Formula, Space group, Case, Method, Remark, Result, expt.
HfSnO₄, "Cmmm, no. 65", "temperature: 300, grain: 20", HSE06, -, lattice thermal conductivity in its best direction at 300 K by the Boltzmann equation in HSE06 47.85 W/(m K); mean lattice thermal conductivity with one isotope of each element at 300 K by the Boltzmann equation in HSE06 34.32 W/(m K); share of the heat-carrying phonons' scattering that is by four-phonon collisions at 300 K by the Boltzmann equation in HSE06 3.5 %; free path beyond which half of the heat is carried at 300 K by the Boltzmann equation in HSE06 77.4 nm; lattice thermal conductivity along a at 300 K by the Boltzmann equation in HSE06 25.49 W/(m K); lattice thermal conductivity along b at 300 K by the Boltzmann equation in HSE06 27.70 W/(m K), -
BiMg₂GaN₄, "Pmn2₁, no. 31", -, HSE06, -, lattice thermal conductivity in its best direction at 300 K by the Boltzmann equation in HSE06 56.00 W/(m K), -
Zn3BeS4, I-42m, -, HSE06, -, lattice thermal conductivity in its best direction at 300 K by the Boltzmann equation in HSE06 19.73 W/(m K), -
stannite Cu2ZnSiTe4, I-42m, -, HSE06, -, lattice thermal conductivity in its best direction at 300 K by the Boltzmann equation in HSE06 7.76 W/(m K); rise in the lattice thermal conductivity in HSE06 at 300 K with one isotope of each element 2.5 %, -
LuAlO3, Pnma, -, HSE06, -, lattice thermal conductivity in its best direction at 300 K by the Boltzmann equation in HSE06 11.06 W/(m K), -
LiMgCr(PO4)2, Cm, temperature: 300, HSE06, without scattering by spins, lattice thermal conductivity in its best direction at 300 K by the Boltzmann equation in HSE06 9.40 W/(m K); mean lattice thermal conductivity with one isotope of each element at 300 K by the Boltzmann equation in HSE06 7.85 W/(m K); lattice thermal conductivity along a at 300 K by the Boltzmann equation in HSE06 8.90 W/(m K); lattice thermal conductivity along b at 300 K by the Boltzmann equation in HSE06 9.40 W/(m K); lattice thermal conductivity along c at 300 K by the Boltzmann equation in HSE06 5.12 W/(m K), -
calcite-type ScBO₃, -, -, HSE06, -, lattice thermal conductivity in its best direction at 300 K by the Boltzmann equation in HSE06 18.81 W/(m K), -
chalcopyrite MgSiN₂, -, "temperature: 300, grain: 20", HSE06, -, lattice thermal conductivity in its best direction at 300 K by the Boltzmann equation in HSE06 65.80 W/(m K); mean lattice thermal conductivity with one isotope of each element at 300 K by the Boltzmann equation in HSE06 67.43 W/(m K); share of the heat-carrying phonons' scattering that is by four-phonon collisions at 300 K by the Boltzmann equation in HSE06 1.9 %; free path beyond which half of the heat is carried at 300 K by the Boltzmann equation in HSE06 123.8 nm; lattice thermal conductivity along a at 300 K by the Boltzmann equation in HSE06 65.80 W/(m K); lattice thermal conductivity along b at 300 K by the Boltzmann equation in HSE06 65.80 W/(m K), "MgSiN2 (Pna21): thermal conductivity = 23 W/(m K) (polycrystal, 300 K)"
AgVTeO6, Cc, temperature: 300, HSE06, -, lattice thermal conductivity in its best direction at 300 K by the Boltzmann equation in HSE06 1.47 W/(m K); mean lattice thermal conductivity with one isotope of each element at 300 K by the Boltzmann equation in HSE06 1.37 W/(m K); share of the heat-carrying phonons' scattering that is by four-phonon collisions at 300 K by the Boltzmann equation in HSE06 14.3 %; free path beyond which half of the heat is carried at 300 K by the Boltzmann equation in HSE06 2.1 nm; lattice thermal conductivity along a at 300 K by the Boltzmann equation in HSE06 1.22 W/(m K); lattice thermal conductivity along b at 300 K by the Boltzmann equation in HSE06 1.41 W/(m K), -
Y₂CTe, "R-3m, no. 166", temperature: 300, HSE06, "without scattering by electrons; metallic, and in good metals electrons carry most of the heat; the lattice part leaves out scattering by electrons, so may be too high", lattice thermal conductivity in its best direction at 300 K by the Boltzmann equation in HSE06 7.14 W/(m K); mean lattice thermal conductivity with one isotope of each element at 300 K by the Boltzmann equation in HSE06 6.01 W/(m K); lattice thermal conductivity along a at 300 K by the Boltzmann equation in HSE06 5.30 W/(m K); lattice thermal conductivity along b at 300 K by the Boltzmann equation in HSE06 5.30 W/(m K); lattice thermal conductivity along c at 300 K by the Boltzmann equation in HSE06 7.14 W/(m K), -
β′-MoO₃, "P2₁/c, no. 14", -, HSE06, -, lattice thermal conductivity in its best direction at 300 K by the Boltzmann equation in HSE06 7.51 W/(m K), -
CuInSeS, I212121, -, HSE06, -, lattice thermal conductivity in its best direction at 300 K by the Boltzmann equation in HSE06 5.86 W/(m K), -